Computed values

Experimentally, Ca(OH)2 (P-3m1) has a cohesive energy of 2097.9 kJ/mol (298.15 K, enthalpy of atomisation at 298 K). Experimentally, Ca(OH)2 (phase not stated) has a density of 2.24 g/cm³ (hexagonal). According to r²SCAN+rVV10, Ca(OH)2 [Pmn21] has a ρ of 2.40 g cm⁻³, an E_hull (compound itself excluded from the hull) of 34 meV atom⁻¹ and an energy of cohesion of 4.54 eV/atom.
At the a learned potential, at 300 K with vibrations, on a structure that the potential relaxed and DFT didn't level, tetragonal Hg4In3Pd2Pr [I4/mmm] shows a volume at 300 K from a machine-learned potential including vibrational effects of 22.61 Å^3/atom.
According to r2SCAN meta-GGA, monoclinic Li2Na2O4Pb [C2/m] has a volume per atom of 11.1 Å^3/atom.
At the PBE+D3(BJ) level, rhombohedral Al2NP [R3m] shows a volume per atom of 14.9 Å^3/atom.
At the r²SCAN+rVV10 level, monoclinic O10P2TiW [Pc] shows a volume per atom of 13.3 Å^3/atom.
At the WC level, hcp Ru [P63/mmc] (at 6 GPa) shows a density of electronic states g(E) within roughly 0.2 eV on either side of the Fermi level of 0.762 states/eV per atom and a Fermi-surface average of v_F of 7.061 10⁵ m/s.
At the DFT (PBEsol) level, CsCl-type LaMg shows a density of electronic states g(E) within roughly 0.2 eV on either side of the Fermi level of 1.006 states/eV per atom, a Fermi-surface average of v_F of 3.628 10⁵ m/s, an unscreened plasma energy averaged over polarisation directions of 3.829 eV and a direction-averaged ρλ of 14.26 10⁻¹⁶ Ω m².
According to r2SCAN meta-GGA, zinc blende AlAs (-0.5% uniaxial strain along [001]) has a hole effective mass m_h* harmonically averaged over directions of 0.268 m_0, an energy relative to the unstrained structure of 0.151 meV atom⁻¹ and a stress along the uniaxial loading direction (positive for tension) of -0.404 GPa.
At the revPBE level, WC-type NNb [P-6m2] shows a density of electronic states g(E) within roughly 0.2 eV on either side of the Fermi level of 0.112 states/eV per atom.
At the PET-MAD-S 1.6 (machine-learned potential) level, tetragonal Al4AsP3 [P-4m2] shows a volume per atom of 21.1 Å^3/atom.
According to r2SCAN meta-GGA, rhombohedral CaLuRh3Si [R3m] (no spin) has a volume per atom of 16.8 Å^3/atom.
In the lab, BN (hexagonal layered, P63/mmc) shows a smallest direct gap of 6.36 eV (film, 300 K, photocurrent excitation spectroscopy). According to HSE06 hybrid DFT, hexagonal BN has a calculated direct band gap of 5.97 eV.